Computed values

When InGa₃NSb₃ [P3m1] is calculated with PET-MAD-S 1.6 (machine-learned potential), the average volume per atom is 25.8 Å³ per atom.
We ran DFT (r2SCAN) on Sc₃Ir₂CuAl₃ [P-62m] and found that its average volume per atom is 16.7 Å³ per atom.
We ran DFT (r2SCAN) on CsCrO3F [Cc] and found that its average volume per atom is 19.6 Å³ per atom.
We ran DFT (r2SCAN) on Rb₄PbO₃ [Pbca] and found that its average volume per atom is 25.0 Å³ per atom. Measurements on it find a volume of 24.84 Å³/atom (diffraction).
When BaPtWO₆ [P312] is calculated with LDA+U, the average volume per atom is 14.8 Å³ per atom.
We ran DFT (r2SCAN) on V₇Al₄₅ [C2/m] and found that its average volume per atom is 15.8 Å³ per atom.
When Mg₂ZrPt₃ [P4/mmm] is calculated with MACE-MPA-0 (machine-learned potential), the average volume per atom is 16.9 Å³ per atom.
We ran DFT (r2SCAN) on GaRuO₃ [C2/m] and found that its average volume per atom is 11.0 Å³ per atom.
When Fe₈V₇O₂₄ [P1] is calculated with r²SCAN+U, the average volume per atom is 10.3 Å³ per atom.
When TiIrO4 [Pmmm] is calculated with SevenNet-l3i5 (machine-learned potential), the average volume per atom is 10.9 Å³ per atom.
When Ti₂VGa [Cmcm] is calculated with DFT (r2SCAN), the average volume per atom is 15.7 Å³ per atom.
We ran PBEsol+U on H8Ni3P2O12 [P21/c] and found that its average volume per atom is 8.1 Å³ per atom.